Computed values

r²SCAN+rVV10 run on GaH₄Li (P4̄3m) finished: density = 2.05 g cm⁻³, E_coh per atom = 2.43 eV per atom
PET-OMAD-S (machine-learned potential) run on AgAlLi₂ (F4̄3m) finished: volume per atom = 15.1 Å³/atom [experiment: volume = 16.00 Å³/atom (diffraction)]
PBEsol run on CdMgS₂ (P4̄m2) finished: wavenumber of the lowest-lying optical phonon at the Brillouin zone centre (negative if imaginary) = 80.95 1/cm, mean phonon thermal conductivity κ_ph at a temperature of 300 K = 10.92 W/mK, κ_lat ⊥ c at 300 K = 12.01 W/mK, κ_ph ∥ c at 300 K = 8.743 W/mK, average lattice thermal conductivity of the isotopically pure crystal at 300 K = 11.24 W/mK
r²SCANh run on O₄Sr₂Ti (Pnma) finished: volume per atom = 17.2 Å³/atom [experiment: O4Sr2Ti (I4/mmm): volume = 13.58 Å³/atom (diffraction)]
r²SCAN+rVV10 run on LuBiO2Cl2 (R3m) finished: volume per atom = 19.7 Å³/atom
r²SCAN run on Cd₂O₆SeTa₂ (Fd3̄m) finished: density = 8.08 g cm⁻³, energy above the convex hull of competing phases = 122 meV atom⁻¹, E_coh per atom = 5.69 eV per atom
PBEsol run on TiTaW2 (P4mm) finished: elastic stiffness c13 = 165.1 GPa, elastic stiffness c33 = 291.1 GPa, elastic stiffness c44 = 71.28 GPa, direction-averaged Drude plasma frequency = 6.758 eV, in-plane Drude plasma frequency = 7.138 eV, c-axis Drude plasma frequency = 5.927 eV
r²SCAN run on RbO3Br (R3m), +1% biaxial strain in the (0001) plane finished: unit-cell parameter a = 6.258 Å, unit cell dimension c = 7.986 Å, density = 3.925 g cm⁻³, minimum first-shell coordination distance d_min of Rb = 3.069 Å, longest center-to-vertex distance in the Rb coordination polyhedron = 3.169 Å [experiment: unstrained RbO3Br (R3m): a = 6.218, c = 8.099 Å]